DFT results

According to r²SCAN, CoMnSb [No. 215] has a mass per unit volume of 7.75 g/cm^3, an energy above the convex hull of competing phases of 33 meV per atom, a cohesive energy Ec of 3.66 eV atom⁻¹ and a total DOS at the Fermi energy of 0.44 per eV per atom.

At the r²SCAN level, SnMgLi2S4 [No. 91] shows a mass per unit volume of 3.28 g/cm^3, an energy above the convex hull of competing phases of 18 meV per atom and a cohesive energy Ec of 3.70 eV atom⁻¹.

According to GGA-PBEsol, Sn2Au3Li3 [No. 115] has an average volume per atom of 17.3 Å³ per atom.

At the GGA-PBEsol level, Cu2Al3 [P-3m1] (+2% biaxial strain in the (0001) plane, other dimensions held) shows a ρ0λ along c of 14.17 10⁻¹⁶ Ω m², a strain-induced change in total energy of 9.789 meV per atom and an average of the two in-plane principal stresses (tension taken as positive) of 5.025 GPa.

According to r²SCAN, Ni4LiO8 [No. 8] has a ΔEf of -1.07 eV atom⁻¹.

According to HSE06@PBE, YTlSe2 [No. 140] has a computed band-gap energy of 1.89 eV.

At the r²SCAN level, NaBe2(BO3)F2 (sodium beryllium fluoroborate) [No. 4] shows a static dielectric constant κ of 6.7.

At the r²SCAN level, ZnTi2B2 [No. 127] shows a ΔEf of -0.66 eV atom⁻¹.

At the TPSS level, SrBa2O3 [No. 164] (P = 2 GPa) shows a computed Eg (direct) of 2.545 eV.

According to LAK, tetragonal magnesium difluoride (-2% axial strain in the [001] direction) has an average volume per atom of 10.6 Å³ per atom. Measurements on unstrained MgF2 (P42/mnm) find a volume of 10.87 Å³/atom (diffraction).

According to PBE+D3(BJ), a sheet of MnBi2Te4 [R-3m] (1 layer) (remark: not the ground state) has a cleavage energy Ecl of 0.44 J m⁻².

According to GGA-PBEsol, Al3Ru2 [No. 139] has a density of states within about 0.2 eV of the Fermi energy of 0.272 states/eV per atom.

At the r²SCAN level, Os5Hf4Si [No. 123] shows a ΔEf of -0.64 eV atom⁻¹.

At the GGA-PBEsol level, HgS (mercuric sulfide) [No. 194] shows an average volume per atom of 20.9 Å³ per atom. When HgS (F-43m) is measured, the volume is 25.05 Å³/atom (diffraction).

At the r²SCAN level, ZnHg2MgS4 [No. 7] shows a ΔEf of -0.76 eV atom⁻¹.

At the PBE+D3(BJ) level, a freestanding sheet of PtSeTe [No. 156] (1-layer-thick film) (remark: doubtful) shows a VBM depth below vacuum of 5.55 eV.

At the DFT-LDA level, a freestanding sheet of YOI (yttrium oxide iodide) [No. 129] (1-layer-thick film) shows a cleavage energy Ecl of 0.18 J m⁻².

According to GGA-PBEsol, GaBPSb [No. 156] (remark: doubtful) has a mean electronic dielectric constant ε∞ of 11.45 and a directionally averaged long-wavelength refractive index of 3.383.

At the GGA-PBE level, a P_C center in Hf2CH [No. 166] (on 1 of 7 sublattice sites) shows a density of states within about 0.4 eV of the Fermi energy of 0.438 states/eV per atom.

According to r²SCAN, HfTi2Nb6P [Cmcm] has a mass per unit volume of 8.18 g/cm^3, a cohesive energy Ec of 6.12 eV atom⁻¹ and a total DOS at the Fermi energy of 1.15 per eV per atom.

At the PBEsol, for the best-conducting or the mean polarisation level, HfScN2 [No. 166] (wavelength: 633, thickness: 10) shows an Epl of the lowest plasmon mode (best-conducting or average polarization) of 2.33 eV.

At the r²SCAN level, BeSiO3 [Ibam] shows a mass per unit volume of 2.47 g/cm^3 and a cohesive energy Ec of 6.34 eV atom⁻¹.

According to PET-OMAD-S (machine-learned potential), CdS (cadmium(II) sulfide) [No. 36] has an average volume per atom of 24.8 Å³ per atom. As measured, CdS (F-43m) has a volume of 24.81 Å³/atom (diffraction).

According to PET-MAD-S 1.6 (machine-learned potential), B2 AuLu [No. 221] has a Hill shear modulus of 30.66 GPa, a polycrystalline Young's modulus (Hill) of 83.02 GPa, an elastic tensor component C11 of 130.0 GPa, an elastic tensor component C12 of 77.15 GPa, an elastic tensor component C44 of 33.84 GPa and a Poisson's ratio νH in the Hill approximation of 0.354.